Calculated properties

r²SCAN+U and HSE06 run on O3ScV (space group Pnma, No. 62) finished: static relative permittivity = 20.9
DFT-r2SCAN run on CLa2N2O2 (space group P63/mmc, No. 194) finished: static relative permittivity = 13.1
DFT-PBEsol run on LiSr2AgP2 (space group P-6m2) (remark: doubtful) finished: static relative permittivity = 24.0
r²SCAN+D4 run on BaO6P2 (space group P-31m, No. 162) finished: static relative permittivity = 9.9
r²SCANh run on MoO5Zr (space group Pnma, No. 62) finished: static relative permittivity = 22.4
DFT-r2SCAN run on HSSeY (space group P21/m, No. 11) finished: static relative permittivity = 11.0
DFT-PBEsol run on AuHfIn (space group F-43m, No. 216) (remark: doubtful) finished: static relative permittivity = 24.6
r²SCAN+U and HSE06 run on HoMnO3 (space group Pnma, No. 62) finished: static relative permittivity = 17.0 [experiment: HoMnO3 (P63cm): static permittivity 16 (single crystal, along c, capacitance bridge at 100 kHz)]
r²SCAN and r²SCAN+rVV10 run on CdHg2S3 (space group Cmc21, No. 36) finished: static relative permittivity = 15.4
r²SCAN and HSE06 run on alpha-AgO4S (space group C2/c, No. 15) finished: static relative permittivity = 9.0
DFT-PBEsol run on Cs2SrPb2Se4 (space group C2/m), -1% biaxial strain in the (001) plane (remark: doubtful) finished: static relative permittivity = 12.2
r²SCAN and HSE06 run on AgCuF6Mg (space group P-31c, No. 163) finished: static relative permittivity = 10.7
DFT-r2SCAN run on monoclinic Cu2S3Si finished: static relative permittivity = 9.7
r²SCAN and HSE06 run on Ba2LaRuO6 (space group C2/m) finished: static relative permittivity = 28.3
DFT-r2SCAN run on BCa3O3P (space group P63/mmc, No. 194) finished: static relative permittivity = 13.3
DFT-r2SCAN run on BaLa2S5Zn (space group I4/mcm, No. 140) finished: static relative permittivity = 21.1
DFT-r2SCAN run on cubic SrF2 (space group Fm-3m) finished: static relative permittivity = 6.6 [experiment: static permittivity 6.5 (fluorite, 298 K)]
DFT-r2SCAN run on Cd2HgMgS4 (space group I-42m, No. 121) finished: static relative permittivity = 10.3
DFT-r2SCAN run on ordered Cd0.25Zn0.75O (space group Pmn21, No. 31) finished: static relative permittivity = 10.0
DFT-PBEsol run on α-BiO5PbV, [001] axis strained uniaxially by -1% finished: static relative permittivity = 23.6
r²SCAN and r²SCAN+rVV10 run on Se2Te (space group P1, No. 1) finished: static relative permittivity = 20.6
DFT-r2SCAN run on Hg2InKSe4 (space group I222, No. 23) finished: static relative permittivity = 9.3
DFT-r2SCAN run on B3Ca4LuO10 (space group Cm, No. 8) finished: static relative permittivity = 10.3
r²SCAN+D3(BJ)-ATM run on Ge2N2O (space group Cmc21), +3% uniaxial strain along [010] finished: static relative permittivity = 7.2